Simulation summary

[a hybrid's calculation of manganese's light (HSE06 ΔSCF on r2SCAN+U's structure, scaled to measurement)] MgHf(SO₄)₃ [R3c]: luminescence energy of divalent manganese = 2.174 eV
[DFT-r2SCAN] Cu₃SbS₂Te₂ [Cmm2]: density of electronic states g(E) within roughly 0.2 eV on either side of the Fermi level = 0.244 states/eV per atom
[PET-OMat-S (machine-learned potential)] HfAgZn2 [Fm-3m]: bulk modulus B = 105 GPa
[DFT-r2SCAN] V₂NiPd₆ intermetallic [Fmmm]: plasma frequency ω_p = 3.84 eV, square root of the mean-square Fermi velocity = 3.38 ×10⁵ m/s, ρ_0λ product = 13.6 ×10⁻¹⁶ Ω m², minimum plasma frequency = 3.64 eV, largest intraband plasma frequency = 4.06 eV, ρλ product along the best axis = 13.0 ×10⁻¹⁶ Ω m²
[PBEsol+DMFT] Cr₆Al₂O (chromium aluminum oxide) [P3̄m1]: largest screened d-shell local moment in the paramagnetic phase = 0.538 μ_B, largest instantaneous d-shell moment m_inst = 2.113 μ_B, mass enhancement m*/m = 1.617
[HISS+SOC] lanthanum vanadate(001) surface [I4₁/a], 11.9 Å thick layer: surface electron affinity χ = 3.13 eV
[DFT-r2SCAN] P3Te2O12 [R-3]: avg. Bader vol. (P) = 2.9 Å^3, avg. Bader vol. (Te) = 12.7 Å^3, avg. Bader vol. (O) = 16.2 Å^3
[DFT-r2SCAN] Hf₅Al₃N (hafnium aluminum nitride) [P6₃/mcm], dilute O replacing N (O_N): E_sol at the solubility limit = -0.01 eV, volume change = -1.3 Å³ per solute atom
[SOGGA] zincblende nickel mononitride: V/N = 9.6 Å³/atom
[DFT-r2SCAN] VTcO₃ (vanadium technetium oxide) [R3c], (112̄0) face: γ_surf = 1.70 J/m2
[DFT-r2SCAN] Mg₃Nb₂O₈ (magnesium niobium oxide) [C2/m]: fraction of the positive contribution to thermal expansion canceled by modes with negative Grüneisen parameters at 300 K (r2SCAN) = 2 %, direction-averaged CLTE at 300 K (full QHA with r2SCAN) = 7.8 ppm/K
[r2SCAN+D3] infinite-layer LaNiO₂: bulk modulus B = 164 GPa
[r2SCAN+rVV10] Na₄LiBi₅ intermetallic [P4/mmm]: V/N = 26.9 Å³/atom
[r2SCAN+rVV10] CdI2-type SiS2 [P-3m1]: EFG V_zz (Si) = -0.095 ×10²¹ V/m², silicon electric field gradient (EFG) asymmetry parameter = 0.00, EFG V_zz (S) = -6.22 ×10²¹ V/m², sulfur electric field gradient (EFG) asymmetry parameter = 0.00, S quadrupolar coupling magnitude = 10.4 MHz, max. NQR freq. (S) = 5.22 MHz
[DFT-r2SCAN] Ba₂Cu₃Sn₅ intermetallic [Ibam]: spectral bandwidth of optical hyperbolicity = 0.00 eV, chroma C* = 2, lightness in CIE L*a*b* colour space = 79, CIELAB red–green component = -2, CIELAB yellow-blue coordinate b* = 1, plasma energy (minimum over polarisation directions) = 3.12 eV
[DFT-HSE06] strontium indium sulfide [Pnma]: calculated energy band gap = 2.39 eV
[DFT-r2SCAN] Mo₂Si (molybdenum silicide) [I4/mcm]: orbital-resolved DOS at E_F for Mo 4d (eV⁻¹ per Mo atom) = 0.96, orbital-resolved DOS at E_F for Si 3p (eV⁻¹ per Si atom) = 0.11
[DFT-r2SCAN] Na₂GaAlS₄ (sodium gallium aluminum sulfide) [I4̄]: E above hull = 1 meV atom⁻¹, cohesive energy per atom = 3.83 eV/atom, density = 2.49 g cm⁻³
[r2SCAN+rVV10] C₅H₈LiNO₄ [P1]: electron effective mass at 29° from [111̄] = 3.9 m_0, electron effective mass at 18° from [11̄0] = 6.1 m_0, effective electron mass at 22° to the ab-plane normal = 22 m_0
[r2SCAN+rVV10] PrPt₂(110)/LaAsTe(001) interface (remark: this method failed a lab check: work of separation): work of separation = 2.02 J/m2
[DFT-r2SCAN] Ti3PdPt3AlGe4 [R3m]: E_f = -0.81 eV/atom
[DFT-PBEsol] CuAgAl₂O₄ (copper silver aluminum oxide) [R3̄m], superlattice with 2/2 periodicity: electron effective mass m* = 1.05 m_0
[DFT-r2SCAN] Ti3ZnC [Pm-3m], (111) surface, ending in Ti3Zn over C and, on the other side, ending in C over Ti3Zn: average surface energy = 2.77 J/m2, half the trace of the mean surface stress tensor (tensile positive) = 1.6 N/m
[r2SCAN+rVV10] ZrBi2 [Pnnm]: E_f = -0.38 eV/atom
[r2SCAN+rVV10 with HSE06 band edges] Ba₂PdF₆(111) on BaPdS₂(010): band offset VBM(film) − VBM(substrate) = -2.48 eV, band offset CBM(film) − CBM(substrate) = 0.34 eV
[r2SCAN+rVV10] La₂Y₂CSb₂ [I4/mmm]: m(La) = 0.07 μ_B, m(Y) = 0.04 μ_B
[DFT-r2SCAN] LaScIr [P4/nmm]: Sc quadrupolar coupling magnitude = 7.98 MHz, max. NQR freq. (Sc) = 1.71 MHz
[LAK] InBNP [P3m1]: electron effective mass m* = 0.19 m_0
[DFT-HSE06] beta-barium orthotitanate, Ti interstitial (Tiᵢ): ε(3-/2-) − E_v = 5.74 eV, E_c − ε(3-/2-) = 0.02 eV
[DFT-HSE06] EuAgSeF [P4/nmm], [110] axis strained uniaxially by +1%: maximum site-projected spin moment = 6.875 μ_B, energy difference ΔE with respect to the unstrained lattice = 0.400 meV atom⁻¹, stress along the uniaxial loading direction (positive for tension) = 0.631 GPa
[r2SCAN+rVV10] P-3m1 PtSe2(0001) on I41md NbP(001), fit 3: minimum interfacial distance = 2.64 angstrom
[DFT-HSE06] FeSeS [Pmn21]: ε_∞ = 11.4, n = 3.37, birefringence = 0.461, R (below E_g) = 0.294, α_e = 8.31 Å³ per formula unit